First-principles data

compound, symmetry, system, measured, theory, remark, result
tetragonal AgO8Te2Y, #82, "Nb dopant on a Te site (Nb_Te) (site 1 of 2), 1 in every 8 substituted", -, DD-r2SCANH, "doubtful: the run may have ended in a false, metastable or unconverged electronic or spin state", calculated maximum gap around the Fermi energy 2.482 eV; calculated E_gap (HOMO-LUMO) 0.000 eV; maximum local spin moment 0.238 μ_B
stephanite (Ag5S4Sb), -, -, -, r²SCAN, -, EFG Vzz (Sb) -25.6 ×10²¹ V/m²; η of the EFG at Sb 0.11; unsigned quadrupole coupling constant (QCC) of Sb 337 MHz; max. NQR freq. (Sb) 101 MHz
TiV2Rh, F-43m, -, -, r²SCAN, -, d ln μ/d ln V of the magnetic moment μ 3.66; bulk modulus 164 GPa
Mo4S5Se2Te, -, sheet, -, r²SCAN, doubtful, ionization energy 5.49 eV
tetragonal AuGaMg2Se4, #121, -, -, HSE06, -, lowest optical phonon frequency at Γ (imaginary shown as negative) 15.34 cm⁻¹
KInSe2, C2/c, -, -, revTPSS, -, formation energy -0.95 eV atom⁻¹
cubic LiNZn, #216, -, volume = 9.67 Å³/atom (diffraction), PBEsol+D3, -, volume per atom 9.4 A^3/atom
rhombohedral Ni2ThZn, #166, -, -, r²SCAN, -, EFG Vzz (Th) -7.69 ×10²¹ V/m²; η of the EFG at Th 0.00; unsigned quadrupole coupling constant (QCC) of Th 579 MHz; max. NQR freq. (Th) 174 MHz; EFG Vzz (Ni) 4.80 ×10²¹ V/m²; η of the EFG at Ni 0.00
monoclinic Au2P2Se6Tl2(100) surface, #12, "Se-terminated, with Tl beneath, from the bulk band edges", -, HSE06, -, surface ionization energy 5.47 eV
orthorhombic TbFe(CN)6·4H2O, #63, -, -, r2SCAN+rVV10, -, electron band mass 5.30 m_0
rhombohedral F8Rb3Tl3Zn, #166, -, -, r²SCAN, -, E_above_hull 71 meV/atom; E_coh per atom 3.53 eV atom⁻¹; crystal density 5.56 g/cm³; E_form (SOC) -2.360 eV atom⁻¹
monoclinic Br4GeSr4, #12, -, -, r2SCAN+rVV10, -, formation energy -1.84 eV atom⁻¹